Calculated properties

When Sc5Rh4Cd7 (space group P4/mmm) is calculated with r²SCAN, the transport spin polarization (negative if minority spins dominate) is 0.0 %, the smallest unscreened plasma frequency for any polarisation direction is 3.54 eV, the intraband plasma frequency maximised over crystal directions is 4.35 eV, the ρλ product is 18.8 10⁻¹⁶ Ω m², the best-axis resistivity scaling figure of merit ρ0 × λ is 17.3 10⁻¹⁶ Ω m² and the resistivity scaling figure of merit ρ0 × λ (worst axis) is 22.9 10⁻¹⁶ Ω m². When HfTiN2 (space group P4/mmm) (1/1 superlattice) is calculated with GGA-PBE, the c-axis resistivity–mean free path product is 6.221 10⁻¹⁶ Ω m². When NaCl-type lanthanum monoselenide is calculated with DFT-LDA, the single-crystal elastic constant C44 is 13.01 GPa, the Poisson's ratio from the Hill-averaged bulk and shear moduli is 0.328, the speed of sound (longitudinal, polycrystalline) is 4.348 km s⁻¹, the polycrystalline transverse sound velocity is 2.201 km s⁻¹ and the ΘD (elastic) is 245.1 K. In experiments on LaSe (Fm-3m), the Debye temperature is 231 K (NaCl type, calorimetric, from specific heat at helium temperatures). We ran PET-OMAD-S (machine-learned potential) on AlB2-type scandium diboride (space group P6/mmm) and found that its single-crystal elastic constant C44 is 169.7 GPa, its Poisson's ratio from the Hill-averaged bulk and shear moduli is 0.120, its speed of sound (longitudinal, polycrystalline) is 10.58 km s⁻¹, its polycrystalline transverse sound velocity is 6.951 km s⁻¹ and its ΘD (elastic) is 1058 K. Experiment gives ScB2 (P6/mmm) a Debye temperature of 790 K (calorimetric). We ran r²SCAN on GaRhO3 (space group C2/m) (temperature: 300) and found that its κL along the highest-κ direction at 300 K (r2SCAN, BTE) is 72.16 W/m-K, its Tr(κL)/3 of the isotopically pure material at 300 K (BTE, r2SCAN functional) is 44.47 W/m-K, its four-phonon scattering fraction for heat-carrying modes at 300 K from the Boltzmann transport equation with r2SCAN is 5 % and its MFP below which phonons contribute 50% of κ_lat at 300 K (r²SCAN, BTE) is 122.9 nm. When (Br2)(NH3)2 (space group R-3m) is calculated with rev-vdW-DF2, the calculated density is 2.58 g/cc. We ran DFT-LDA on rhombohedral LAO (+3% (11-20) biaxial strain) and found that its εs is 30.2. In the lab, unstrained LaAlO3 (rhombohedral perovskite, R-3c) shows a static permittivity of 23 (298 K). When HfTaC2 (space group P4/mmm) is calculated with GGA-PBEsol, the compression modulus is 297 GPa. When Cu2FeVO4 (space group P-1) is calculated with r2SCAN+U, the FM stabilisation energy with both spin configurations on a common structure is -41.1 meV per magnetic atom, the change in E_AFM − EFM per 1% volume expansion is 3.08 meV per magnetic atom, the ratio of magnetic moment magnitudes, parallel to antiparallel spin order is 1.02, the relative volume excess of the ferromagnetic state over the antiparallel spin state is 0.71 %, the relative reduction in EFM − E_AFM at ΔV/V = +1% is 7.5 % and the energy difference EFM − E_AFM at the same geometry is 41 meV per magnetic atom. We ran GGA-PBEsol on matlockite (PbFCl) (space group P4/nmm) and found that its volume per atom is 19.8 Å³ per atom. Experimentally, it has a volume of 20.31 Å³/atom (diffraction). When HfCoGa5 (space group P4/mmm) (pH: 7) is calculated with a Pourbaix diagram (r2SCAN, with tabulated energies of ions and oxides), the thermodynamic driving force for aqueous decomposition at pH 7 and a potential of 0 V is 1.64 eV per atom, the fraction of atoms, not counting oxygen and hydrogen, that pass into solution or the gas phase at pH 7 and a potential of 0 V is 14 % and the volume of oxygen-bearing solid decomposition products relative to the original volume at 0 V and pH 7 is 1.5. When cesium lead chloride (space group R-3) is calculated with r2SCAN+rVV10, the magnetic moment is 0.00 μ_B/atom. When the (010) surface of Ge4S2SeTe (space group Cm) (5.9 Å film) is calculated with GGA-PBE, the theoretical minimum direct band gap is 0.878 eV. When TlPbSCl (space group Cmcm) is calculated with r²SCAN, the optical dielectric constant is 8.36. We ran r2SCAN+rVV10 on AcTe3S (space group P21/m) and found that its hyperbolic bandwidth is 2.20 eV, its C* (CIE L*C*h) is 4, its CIE L* is 77, its CIE a* is 0.00, its b* (yellowness/blueness) is 4 and its plasma energy (minimum over polarisation directions) is 0.12 eV. When anti-Th3P4-type Pr4As3 is calculated with r²SCAN (remark: 4f moments left out), the magnetic moment is 0.00 μ_B/atom. When CsMnCrI6 (space group Cmcm) is calculated with r²SCAN, the calculated density is 4.12 g/cc, the energy above the convex hull of competing phases is 249 meV per atom, the cohesive energy is 2.39 eV per atom and the density of states at the Fermi level is 0.23 per eV per atom. We ran r2SCAN+rVV10 on KMgP (space group P4/nmm) and found that its calculated density is 2.13 g/cc, its energy above the convex hull of competing phases is -172 meV per atom and its cohesive energy is 2.91 eV per atom. When Sr2Pt2Cd (space group Immm) is calculated with r²SCAN, the phonon-limited resistivity at 300 K along the most conductive direction (r2SCAN) is 12.50 micro-ohm cm, the resistivity ratio of the least conductive to the most conductive direction at the r2SCAN level is 1.72, the ρph(77 K) from Ziman's resistivity formula is 3.12 micro-ohm cm, the r2SCAN relative temperature coefficient of the electron-phonon resistivity, d(ln ρ)/dT, at 300 K is 0.343 % per K, the electron transport lifetime τtr at 300 K (Drude model, r2SCAN) is 15.3 fs and the unscreened plasma frequency ωp from the r²SCAN functional is 4.68 eV. When ScGaN2 (space group P3m1) is calculated with r²SCAN, the volume per atom is 13.0 Å³ per atom. When Y2H5Cl (space group P3m1) is calculated with r2SCAN+D4, the magnetic moment is 0.00 μ_B/atom. We ran r2SCAN+U on Li2FeGeO4 (space group I212121) and found that its theoretical energy band gap is 2.02 eV. We ran HSE on A-site-ordered perovskite CeCu3Cr4O12 and found that its calculated density is 6.31 g/cc. We ran r²SCAN on TaVC2 (space group R-3m) and found that its formation enthalpy is -0.58 eV per atom. We ran PET-MAD-S 1.6 (machine-learned potential) on Ag3In (space group Pmm2) and found that its wavenumber of the lowest-lying optical phonon at the Brillouin zone centre (negative if imaginary) is 66.99 cm-1. When BaBe(OH)4 (space group P-1) is calculated with r2SCAN+rVV10, the compression modulus is 52 GPa. When LaSn (space group P4/mmm) is calculated with GGA-PBE, the volume per atom is 30.2 Å³ per atom. We ran r2SCAN+rVV10 on Gd5CuBi3 (space group P63/mcm) and found that its maximum on-site magnetic moment is 7.64 μB, its net magnetization is 1.90 T, its absolute spin polarisation at the Fermi level is 64 % and its lowest energy among non-FM spin configurations, referenced to FM is 88 meV per magnetic atom. We ran r²SCAN on W2RuB2 (space group Immm) and found that its calculated density is 14.62 g/cc, its cohesive energy is 7.23 eV per atom and its density of states at the Fermi level is 0.38 per eV per atom. When BN (space group F-43m) (+2% biaxial strain in the (111) plane) is calculated with GW (G0W0 from PBEsol), the theoretical energy band gap is 5.91 eV. Measurements on unstrained BN (cubic, F-43m) find a band gap of 6.2 eV (indirect). When PdSiBr7 (space group P-1) is calculated with r2SCAN+rVV10 (remark: the magnetic order is undecided), the maximum on-site magnetic moment is 0.48 μB, the net magnetization is 0.04 T and the lowest energy among non-FM spin configurations, referenced to FM is -0.1 meV per magnetic atom. We ran PET-OMAD-S (machine-learned potential) on half-Heusler ScPtSb and found that its volume per atom is 21.0 Å³ per atom.